Computed values

HfMnIr₂ (space group Pmmm)
functional: r2SCAN
formation energy per atom: -0.79 eV per atom

PbThF₆ (space group P321)
functional: r2SCAN+rVV10
crystallographic density Dx: 8.12 g/cm³
E_hull (compound itself excluded from the hull): 1 meV per atom
energy of cohesion: 5.61 eV per atom

Ti4NbN5 (space group C2/m)
functional: PET-OMAD-S (machine-learned potential)
remark: without LO-TO splitting
ω_max(Γ): 604 1/cm

LiAlI₄ (space group Pmn2₁)
functional: r2SCAN+rVV10
formation energy per atom: -0.94 eV per atom

bromellite (BeO)
functional: PW91
calculated band gap: 7.67 eV
lab value: band gap = 10.6 eV (wurtzite)

SrCoO₂ (space group I-42d)
functional: r2SCAN+U+rVV10
crystallographic density Dx: 5.35 g/cm³

KMgP (space group P4/nmm)
functional: r2SCAN
calculated band gap: 2.30 eV

CrMoF₆ (space group Fm-3m)
functional: r2SCAN
modulus of rigidity: 45 GPa
E: 120 GPa